LiTlO (Pmmn) was studied in DFT-PBEsol (remark: doubtful), where its directionally averaged hole effective mass (harmonic mean) equals 0.553 m0.
LaYAgAl (F-43m) was studied in DFT-r2SCAN, where its mean net atomic charge of La from Bader analysis equals 1.22 e, its mean net atomic charge of Y from Bader analysis equals 1.52 e, its mean net atomic charge of Ag from Bader analysis equals -1.21 e and its mean net atomic charge of Al from Bader analysis equals -1.54 e.
Within RPA@r2SCAN, TiTaSTe3 (P3m1) is found to have a formation enthalpy of -0.75 eV/atom.
Within DFT-r2SCAN, Pd3ZnSb8 (R-3) is found to have a 15 component of the elastic stiffness tensor in Voigt notation of -2.9 GPa.
angelellite (Fe4As2O11) (P-1) was studied in Hartree-Fock (remark: not the ground state), where its maximum spin magnetic moment on a single atom equals 4.545 Bohr magnetons. When it is measured, the ordered moment is 3.34 μB (for Fe, neutron powder diffraction).
Within DFT-r2SCAN, CdSc4Hf(AsO4)6 (Cm) is found to have a ρ of 5.11 g/cm³, an E_hull (compound itself excluded from the hull) of 15 meV/atom and an energy of cohesion of 5.33 eV/atom.
Y2Co2SnSiC (Cm) was studied in DFT-r2SCAN, where its logarithmic volume derivative of the magnetic moment equals 3.13 and its incompressibility K equals 110 GPa.
CdInIO6 (P-31c) was studied in DFT-r2SCAN, where its n(Cd 4d) per atom summed over filled states equals 9.9, its occupied Cd 4d band center relative to the valence band maximum equals -6.01 eV, its n(In 5s) per atom summed over filled states equals 0.5, its occupied In 5s band center relative to the valence band maximum equals -5.05 eV, its n(In 5p) per atom summed over filled states equals 0.7 and its occupied In 5p band center relative to the valence band maximum equals -3.52 eV.
Within DFT-r2SCAN, ScV2Pd4Sb4 (I-42m) is found to have a ρ of 7.45 g/cm³, an E_hull (compound itself excluded from the hull) of 114 meV/atom, an energy of cohesion of 4.11 eV/atom and a DOS at E_F of 0.45 per eV per atom.
face-centered cubic Au(111)/orthorhombic ZnAs(010), coincidence cell 2 was studied in r2SCAN+rVV10 (remark: this method failed a lab check: work of separation), where its ideal work of separation (W_sep) equals 1.51 J m⁻².
Within r2SCAN+SOC, Cu3Ag3Sn2In2 (Pm) is found to have a mean atomic volume of 18.7 A^3/atom.
ZrB2 on 3C-SiC(001) was studied in DFT-r2SCAN, where its interfacial energy σ equals 3.00 J m⁻².